Calculated properties

r²SCAN gives BaIrSn in #14 a formation energy of -0.6 eV per atom.

r²SCAN+U predicts that Sr2NiRhO6 in I4/m has a formation energy of -1.9 eV per atom.

r²SCAN+rVV10 predicts that SnMoSe₅ in #1 has a formation energy of -0.4 eV per atom.

TM predicts that SrPt₃Cu₂ in #191 has a formation energy of -0.4 eV per atom.

PET-OMAD-S (machine-learned potential) predicts that LiMgPtSb in #216 has a formation energy of -0.6 eV per atom.

r²SCAN gives TiTaN₃ in #148 a formation energy of -1.3 eV per atom.

revTPSS gives IrNTe in P21/c a formation energy of 0.4 eV per atom.

As measured, Pd3Pb (Pm-3m) has a formation enthalpy of -118.4 kJ/mol (high-temperature direct synthesis calorimetry). r²SCAN gives Pd₃Pb in #221 a formation energy of -0.3 eV per atom.

r²SCAN predicts that CoPtSi₄ in #123 has a formation energy of -0.4 eV per atom.

LDA gives ordered Hg₀.₈Zn₀.₂Se₀.₄Te₀.₆ in #44 a formation energy of -0.2 eV per atom.

r²SCAN predicts that ordered Mg₀.₅Zn₁.₅IrSi in #156 has a formation energy of -0.5 eV per atom.

r²SCAN+rVV10 gives Fe₂TiTe₃ in #11 a formation energy of -0.4 eV per atom.

r²SCAN gives Mg₃ZrO₅ in #12 (non-spin-polarized) a formation energy of -3.1 eV per atom.

r²SCAN gives Zr₃Rh₄Si₄ in #71 a formation energy of -1.1 eV per atom.

GGA-PBEsol predicts that W₂RuPt in #47 has a formation energy of -0.1 eV per atom.

LDA gives CdSn₄O₅ in #119 (remark: doubtful: it includes the strain energy of another functional's geometry) a formation energy of -1.1 eV per atom.

r²SCAN+U gives AuAsO4 in C2/c a formation energy of -0.9 eV per atom.

r²SCAN+rVV10 gives K2PuHfSe4 in P2/m a formation energy of -1.6 eV per atom.

r²SCAN+U gives Co₃AuO₆ in #2 a formation energy of -0.8 eV per atom.

r²SCAN+rVV10 gives Bi2Ge3S6 in R3m a formation energy of -0.2 eV per atom.

r²SCAN gives WRuIr₂Pt in #129 a formation energy of -0.1 eV per atom.

r²SCAN+U gives Sr₇MgW₁₆O₄₈ in #12 a formation energy of -2.4 eV per atom.

r²SCAN+rVV10 gives KLi₂AcI₆ in #146 a formation energy of -1.6 eV per atom.

When RuSe2 (Pa-3) is measured, the formation enthalpy is -162.1 kJ/mol (298.15 K, static decomposition pressures). r²SCAN+D3 gives pyrite-type RuSe₂ a formation energy of -0.6 eV per atom.